DFT results

blue gold (AuIn2), uniaxial strain ∥ [110]: +1%
functional: GGA-PBEsol
theoretical band-gap energy: 0.00 eV
measured: unstrained AuIn2 (Fm-3m): band gap = 0 eV (a metal, no gap)

TlAlSiTe4 (P2)
functional: HSEsol
theoretical band-gap energy: 0.95 eV

ordered Zr0.5Ti1.5As (I4mm)
functional: r²SCAN
theoretical band-gap energy: 0.00 eV

Au3TeBr (R3m)
functional: HSE
theoretical band-gap energy: 2.45 eV

ordered Hf0.5Zr0.5STe0.5Se0.5 (Pm), 2/2 SL
functional: r²SCAN
theoretical band-gap energy: 0.00 eV

LuHfTaO6 (C2/c)
functional: HSE
theoretical band-gap energy: 5.73 eV

RbClF2 (I4/mcm)
functional: G0W0 with spin-orbit coupling
theoretical band-gap energy: 7.31 eV

Li8HgCd3Cl16 (P2/m)
functional: HSE
theoretical band-gap energy: 4.17 eV

SrPb (Cmcm)
functional: r²SCAN
theoretical band-gap energy: 0.00 eV

HBO2 (R3)
functional: DD-RSH-CAM
theoretical band-gap energy: 11.12 eV

h-BN
functional: GW (G0W0@PBEsol)
theoretical band-gap energy: 5.09 eV
measured: band gap = 5.9 eV (h-BN, approximate)

Li7Ge2O6F3 (P-31m)
functional: r²SCANh
theoretical band-gap energy: 6.93 eV

wurtzite ZnS (P6_3mc), +2.4% [0001] uniaxial strain, lateral dimensions fixed
functional: GLLB-SC
theoretical band-gap energy: 3.60 eV
measured: unstrained ZnS (2H, P63mc): band gap = 3.91 eV (2 K, gap at Gamma)

YIr2Al (R-3m)
functional: GGA-PBEsol
theoretical band-gap energy: 0.00 eV

Sn2PtS2Se4 (Cm)
functional: vdW-DF-cx
theoretical band-gap energy: 0.22 eV

NaZnAs (P4/nmm)
functional: LDA
theoretical band-gap energy: 0.49 eV